Values from experiment

GdCo5 (P6/mmm, Z = 1) by measurement -> cell volume 85.18 Å³
H5C6SeBr3 (C2/c, Z = 8, 203 K, diffraction) by measurement -> cell volume 1879 Å³
LiO3 (Imm2, Z = 2, diffraction) by measurement -> cell volume 78.24 Å³
Ba2Zn7F18 (P-1, 27 atoms per cell, diffraction) by measurement -> cell volume 342.3 Å³